DFT results

| Formula | Symmetry | System | Method | Remark | Result | observed |
|---|---|---|---|---|---|---|
| ordered HgSe0.2S0.8 | P3m1 | - | r²SCAN + spin-orbit coupling | The undoped crystal's own electrons and holes change the coefficient by 10 μV/K or more up to 10¹⁹ per cm³ at 300 K, up to 10²⁰ at 600 K and up to 10²⁰ at 900 K, and the second set's often at heavier doping and lower temperature too. Those values, of which some even have their sign reversed, hang on the gap, and on giving electrons and holes the same relaxation time. r2SCAN can close a real gap | ratio of electrical conductivity to relaxation time at 300 K without doping 0.81 ×10¹⁸ per Ω m s; ratio of electrical conductivity to relaxation time at 600 K without doping 2.1 ×10¹⁸ per Ω m s; ratio of electrical conductivity to relaxation time at 900 K without doping 3.6 ×10¹⁸ per Ω m s | - |
| La3Ir7Cu2 | R-3m | - | r2SCAN | - | maximum ρλ over the transport axes 29.8 ×10⁻¹⁶ Ω m² | - |
| B4Cr3Si | Pmmm | - | r2SCAN | - | normalized volume derivative of the magnetic moment, (V/M)(dM/dV) 2.51; inverse volume compressibility 271 GPa | - |
| AgCl8Co2Rb3 | P-3m1 | - | r²SCAN+U+rVV10 | - | energy above the convex hull 34 meV per atom; ρ_calc 3.20 g cm⁻³ | - |
| alpha-strontium monoaluminate | - | - | r²SCANh | - | theoretical energy gap 5.8 eV | optical gap 6.5 eV (onset of fundamental absorption in VUV spectra) |
| Bi3Fe2Ni2SbZr4 | C2 | - | HSE06 | - | lowest Γ-point phonon frequency excluding acoustic modes (imaginary reported as negative) 75.82 cm⁻¹ | - |
| BaCaGa2 | P4/mmm | - | r2SCAN | - | nearest-neighbour Ga–Ga distance 2.94 Å; minimum Ca–Ga interatomic distance 3.12 Å; minimum Ba–Ga interatomic distance 3.61 Å | - |
| rock-salt LiF(100) covered by tetragonal MgF2(110) | - | - | r²SCAN+rVV10 with HSE06 band edges | - | VBO (MgF2 relative to LiF) 0.207 eV; CBO (MgF2 relative to LiF) -2.01 eV | - |
| B4W3Y | Pmm2 | - | r2SCAN | - | shear modulus 157 GPa; elastic modulus 385 GPa; Poisson ratio 0.22; ρ_calc 12.1 g cm⁻³; inverse volume compressibility 226 GPa; universal anisotropy 0.60 | - |
| orthorhombic silicon(IV) selenide | - | - | HSE06 | - | theoretical smallest valence-to-conduction band separation at the same k-point 2.85 eV; bandgap calculated with spin–orbit coupling (SOC) 2.64 eV | SiSe2 (phase not stated): band gap 2.4 eV |
| arsenic(III) selenide (As2Se3) | P-1 | nitrogen dopant on a selenium site, site 2i at 0.32 0.78 0.89 | HSE06 | further charges may be stable | trap level Et − Ev (0/+) 0.01 eV; trap depth Ec − Et (0/+) 1.89 eV; trap level Et − Ev (-/0) 0.32 eV; trap depth Ec − Et (-/0) 1.58 eV | - |
| Pd14SbAs | Amm2 | - | r2SCAN | - | maximum ρλ over the transport axes 15.1 ×10⁻¹⁶ Ω m² | - |
| RuTaV | P4/nmm | - | r2SCAN | - | net magnetization 0.097 T; spin polarization P at the Fermi energy 36 % | - |
| Ge7Si25 | P1 | - | r2SCAN | - | ε∞ 12.3; ionic dielectric constant ε_ion 0.01; index of refraction 3.51; linear birefringence 0.006; below-gap reflectance 0.309; electronic dipole polarizability 125 Å³ per formula unit | - |
| lanthanum nickel borocarbide (LaNi2B2C) | I4/mmm | - | r2SCAN | - | √⟨u_c²⟩ of C at 298 K 0.076 Å; rms thermal displacement of C atoms normal to the c axis at 298 K 0.077 Å | - |
| molybdenum(IV) telluride (MoTe2) | Cmce | (001) surface, Te termination above Mo, pattern: 1 of 2 that end so | r²SCAN+rVV10 | - | surface formation energy 0.2 J/m^2 | - |
| Ce2LaPd4Si4 | Immm | - | r2SCAN | - | maximum ρλ over the transport axes 44.4 ×10⁻¹⁶ Ω m² | - |
| fluorite-type PtSn2 | - | at 300 K | r2SCAN | - | Λ_median of heat-carrying phonons 9.0 nm; median heat-carrier speed 1.6 km/s; median lifetime of heat-carrying phonons 5.7 ps | - |
| TlPb2Ta3O10 | P4/mmm | - | r2SCAN | - | energy above the convex hull 51 meV per atom; cohesive energy per atom 6.21 eV/atom; ρ_calc 9.26 g cm⁻³; ΔHf (incl. SOC) -2.401 eV/atom | - |
| La2Pd6Sb | C2/m | - | r2SCAN | - | K0 116 GPa | - |
| CsMg2GaSe4 | I-42m | - | optB86b-vdW+U | - | volume 28 Å3/atom | - |
| Ga2Hf2Sc | P4/mbm | - | r2SCAN | - | g(EF) 0.69 per eV per atom | - |
| Ag2AuMnS4 | I-42m | -0.5% biaxial strain in the (001) plane | SCAN+rVV10 | - | DOS within ~0.2 eV of EF 0.489 states/eV per atom; DOS spin polarization near EF 51.45 %; highest spin magnetic moment among all atomic sites 3.166 Bohr magnetons | - |
| Ba2PdRhZn6 | Fm-3m | - | r2SCAN | - | 450 nm reflectance 52 %; 550 nm reflectance 38 %; 633 nm reflectance 35 %; 650 nm reflectance 35 % | - |
| S4SrTb2 | Pnma | - | r2SCAN | - | minimum Tb–S interatomic distance 2.69 Å; minimum Sr–S interatomic distance 3.10 Å | - |
| O8P2Tl2Zr | P-3 | - | r2SCAN | - | electron band mass 0.93 m_0 | - |
| LaIr2Si2 | P4/nmm | - | r2SCAN | - | a-axis resistivity at 300 K 36 micro-ohm cm; c-axis resistivity at 300 K 140 micro-ohm cm | - |
| Pt3SSe5 | P3m1 | - | optPBE-vdW | - | ΔEf -0.4 eV/atom | - |
| Ba4Ga2O7 | P21/c | Ga vacancy, site 4e at 0.07 0.07 0.2 | HSE06 | - | trap level Et − Ev (3-/-) 2.42 eV; trap depth Ec − Et (3-/-) 2.62 eV | - |
| LiP4N7 | C2/c | - | r2SCAN | - | theoretical smallest valence-to-conduction band separation at the same k-point 4.35 eV | - |
| Ta2Se–ML phosphorene interface | - | - | r²SCAN+rVV10 | - | unrelaxed work of separation W_sep 0.362 J/m^2; height of the monolayer above the substrate surface 3.325 Å; contact work function 3.760 eV; vacuum level shift on adding the 2D layer 0.514 eV | - |
| InLi2S4Tl | I-4 | - | r2SCAN | - | principal EFG component Vzz at the Tl site -0.92 ×10²¹ V/m²; EFG asymmetry parameter η at the Tl site 0.00; principal EFG component Vzz at the In site 0.29 ×10²¹ V/m²; EFG asymmetry parameter η at the In site 0.00; unsigned quadrupole coupling constant (QCC) of In 5.44 MHz; highest pure quadrupole resonance frequency of indium 0.906 MHz | - |